crystal & space group & case & theory & remark & result & observed \\
\hline
orthorhombic AsK$_{2}$Li$_{4}$P & Pmm2, orthorhombic & - & r2SCAN & - & electron density of states mass 0.32 m_e; effective density of conduction states at 300 K 4.5e+18 per cm³; distance to the next conduction band 0.78 eV; hole mass 0.61 m_e; hole density of states mass 1.4 m_e; effective density of valence states at 300 K 4.3e+19 per cm³ & - \\
monoclinic DyLa$_{2}$Te$_{6}$Tl$_{3}$ & C2/m, monoclinic & - & r²SCAN+rVV10 & 4f levels left out & energy above hull 4 meV/atom; density 6.96 g/cm³; formation energy with spin-orbit coupling -1.252 eV/atom & - \\
monoclinic La$_{6}$RuSe$_{5}$ & C2/m, monoclinic & - & r²SCAN+rVV10 & - & magnetisation 0.045 T; spin polarisation at Fermi level -12 % & - \\
tetragonal IrMg$_{2}$Ni & P4/mmm, tetragonal & - & r2SCAN & - & states at the Fermi level per eV per atom of its element (Ni 3d) 0.55; states at the Fermi level per eV per atom of its element (Ir 5d) 0.36 & - \\
hexagonal Ag$_{2}$AlHf$_{4}$N$_{2}$ & P6$_{3}$/mmc, hexagonal & - & r2SCAN & - & volume 16.1 Å³ per atom & - \\
monoclinic AuBa$_{2}$NZn & P2$_{1}$/m, monoclinic & - & r²SCAN+rVV10 & - & states at the Fermi level per eV per atom of its element (Ba 5d) 0.68; states at the Fermi level per eV per atom of its element (Au 5d) 0.044; states at the Fermi level per eV per atom of its element (Zn 3d) 0.023; states at the Fermi level per eV per atom of its element (N 2p) 0.30 & - \\
tetragonal P$_{4}$Pd$_{2}$Ra & I4/mmm, tetragonal & u: 2.1, j: 0.7, double counting: fixed, bands: pbesol, kelvin: 600 & PBEsol+DMFT at 600 K with U = 2.1 eV, J = 0.7 eV and a fixed double counting & - & magnetic ions' share of the states at the poorer edge of the gap by DMFT, taken as 0 if there is no gap or a wide band sets it 0.00 % & - \\
tetragonal inverse spinel Mg$_{2}$O$_{4}$Sn & - & hole carriers & r²SCAN with spin–orbit coupling & - & Seebeck coefficient at 600 K (doping 1e+18 per cm³) 797 μV/K; Seebeck coefficient at 600 K (doping 1e+19 per cm³) 599 μV/K; Seebeck coefficient at 600 K (doping 1e+20 per cm³) 402 μV/K; Seebeck coefficient at 600 K (doping 1e+21 per cm³) 212 μV/K & - \\
monoclinic HfRuZr$_{4}$ & C2/m, monoclinic & - & r2SCAN & - & states at the Fermi level per eV per atom of its element (Hf 5d) 0.66; states at the Fermi level per eV per atom of its element (Zr 4d) 0.64; states at the Fermi level per eV per atom of its element (Ru 4d) 0.20 & - \\
monoclinic C$_{3}$S$_{6}$Ta$_{6}$Ti & C2/m, monoclinic & - & r2SCAN & - & sizes of spin moments (with spin-orbit coupling, Ti) 1.03 μB; net spin moment (with spin-orbit coupling) 1.53 μB per formula unit & - \\
tetragonal BiSc$_{2}$Se & I4$_{1}$/amd, tetragonal & - & r2SCAN & - & mean ε2 of the transitions between bands from 800 to 2500 nm 8.9; mean absorption of a small sphere in water from 700 to 1350 nm 10.4 μm² per μm³; mean absorption of a small sphere in water from 400 to 700 nm 14.1 μm² per μm³ & - \\
A15-type GeV$_{3}$ & - & under uniaxial strain of +2.4% in the [110] direction & HSE06 & - & volume 13.2 Å³ per atom & unstrained GeV3 (Pm-3n): volume = 13.61 Å³/atom (diffraction) \\
Heusler-type Mn$_{3}$Si & - & - & r2SCAN & without LO-TO splitting & highest zone-center phonon frequency 352 cm⁻¹ & - \\
monoclinic Al$_{3}$InN$_{4}$ & Cm, monoclinic & point defect N$_{i}$ & r²SCAN with HSE06 band edges & - & transition level above valence band (+2/+1) 0.32 eV; transition level below conduction band (+2/+1) 3.18 eV; transition level above valence band (+1/0) 1.72 eV; transition level below conduction band (+1/0) 1.78 eV; transition level above valence band (0/-1) 2.42 eV; transition level below conduction band (0/-1) 1.08 eV & - \\
rutile WO2 & P42/mnm & +0.5% biaxial strain in the (100) plane & HSE06 & - & computed band gap 0.00 eV & - \\
rhombohedral C$_{2}$MgNaO$_{6}$ & R-3, rhombohedral & - & HSE06 & - & computed band gap 0.00 eV & - \\
orthorhombic CuRuZr$_{4}$ & Cmmm, orthorhombic & - & r2SCAN & - & lowest optical phonon at the zone centre (negative if imaginary) 99.32 cm⁻¹ & - \\
cubic Fe$_{4}$TiZn & F-43m, cubic & - & r2SCAN & - & nearest neighbours (Fe–Fe) 2.39 Å; nearest neighbours (Fe–Zn) 2.80 Å; nearest neighbours (Ti–Fe) 2.80 Å & - \\
monoclinic GdLu$_{5}$N$_{6}$ & C2/m, monoclinic & - & PBEsol & - & shear modulus (Hill average) 144.2 GPa; Young's modulus (Hill average) 341.0 GPa; largest spin moment on one atom 6.853 μB; Poisson's ratio (Hill average) 0.182; longitudinal speed of sound in a polycrystal 5.657 km/s; transverse speed of sound in a polycrystal 3.527 km/s & - \\
orthorhombic S$_{4}$V$_{2}$Zn & Ima2, orthorhombic & - & r2SCAN & - & log moment slope with log volume 0.30; hydrostatic bulk modulus 93.9 GPa & - \\
monoclinic La$_{3}$O$_{12}$Sc$_{4}$Y & Pm, monoclinic & temp. 600 K & r2SCAN & - & lattice thermal conductivity (a) 2.2 W/(m K); lattice thermal conductivity (b) 2.2 W/(m K); lattice thermal conductivity (c) 2.0 W/(m K) & - \\
trigonal SnSe$_{2}$(0001)/cubic Ge(100) junction, fit 2 & - & - & r²SCAN+rVV10 & - & shortest distance across 2.46 Å; interface dipole 0.888 eV & - \\
Ag2FeSnSe4 & Pmn21 & at 300 K & r²SCAN+rVV10 & - & lattice thermal conductivity (a) 0.89 W/(m K); lattice thermal conductivity (b) 0.57 W/(m K); lattice thermal conductivity (c) 0.74 W/(m K) & - \\
hexagonal Zr(10-11)/h-YInO$_{3}$(10-10) junction & - & - & r²SCAN+rVV10 & - & shortest distance across 2.02 Å; interface dipole 0.808 eV & - \\